First-principles data

Compound; Space group; System; Theory; Remark; Energy of formation [eV/atom]; measured
RuCu2Al; Fm-3m, #225; -; MACE-MPA-0 (machine-learned potential); -; 0.0; -
TiSnS4; Cm, #8; -; MACE-MPA-0 (machine-learned potential); doubtful: it includes the strain energy of another functional's geometry; -0.8; -
BiCmBr6; Amm2, #38; -; r2SCAN+rVV10; -; -1.4; -
Li10Tl2S7; P3m1, #156; -; r2SCAN+rVV10; -; -1.2; -
ScSbF6; R-3; -; DFT-r2SCAN; -; -3.3; -
chalcopyrite CuGaS2; I-42d; -; DFT-r2SCAN; -; -0.7; -
vacancy-ordered double perovskite Cs2WCl6; -; -; MACE-MPA-0 (machine-learned potential); -; -1.6; formation enthalpy = -1446 kJ/mol (298 K, combustion calorimetry)
Pb2MnTeO6; Fm-3m, #225; -; r2SCAN+U; -; -1.5; -
MnVO3; Cc, #9; -; r2SCAN+rVV10; -; -2.4; -
6H-SiC; -; started as P63mc; DFT-r2SCAN; -; -0.4; formation enthalpy = -63.5 kJ/mol, or -0.329 eV/atom (6H)
FeAg3; Pm-3m, #221; -; MACE-MPA-0 (machine-learned potential); not the ground state; 0.4; -
RbMnF4; P4/mmm; -; r2SCAN+U; -; -2.9; -
Cs2SrGe4; R3, #146; -; DFT-HSE06; -; -0.3; -
SrMg2Ag2; I4/mmm, #139; -; DFT-r2SCAN; -; -0.2; -
Be3H4F2; C2, #5; -; DFT-HSE06; -; -1.1; -
LaSiP3; P21/c; -; DFT-r2SCAN; -; -0.9; -
Pb5SiO4(PO4)2; P2_1/m, #11; -; r2SCAN+rVV10; -; -2.1; -
NiOs3Al4; Im-3m, #229; -; DFT-PBEsol; -; -0.5; -
NaB3O5; P21/c; -; r2SCAN+rVV10; -; -2.5; Na2B6O10 (phase not stated): formation enthalpy = -1094.7 kcal/mol (polycrystal, 298 K, solution calorimetry)
Tm5AuN3; P4/mmm; -; DFT-r2SCAN; -; -1.6; -
ErGa3; Pm-3m, #221; -; DFT-r2SCAN; -; -0.5; formation enthalpy = -206.4 kJ/mol, or -0.5348 eV/atom (high-temperature direct synthesis calorimetry)
KHSO4; P212121; -; DFT-r2SCAN; -; -1.6; KHSO4 (Pbca): formation enthalpy = -1158 kJ/mol (298.15 K)
BaHgPF; P4/nmm, #129; -; DFT-r2SCAN; -; -1.9; -
BaLa3Ga5Al; Amm2; -; DFT-r2SCAN; -; -0.7; -
NdRhCuGe2; I-4m2, #119; -; DFT-r2SCAN; -; -0.7; -
ZrWC2; P-6m2, #187; -; PET-OMat-S (machine-learned potential); -; -0.4; -
Mn2Rh4Se3S5; Pm, #6; -; DFT-r2SCAN; -; -0.7; -
BaCdSnAs2; Cmc2_1, #36; -; r2SCAN+rVV10; -; -0.6; -
NaNiF3; Pm-3m, #221; -; r2SCAN+rVV10; -; -2.5; -
NaCuHfS3; Cmcm, #63; -; DFT-r2SCAN; -; -1.4; -
Na3AgIn2; Fd-3m; -; optB88-vdW; doubtful: it includes the strain energy of another functional's geometry; -0.2; -
Li7Zn5Ge3; Fmm2; -; DFT-r2SCAN; -; -0.3; -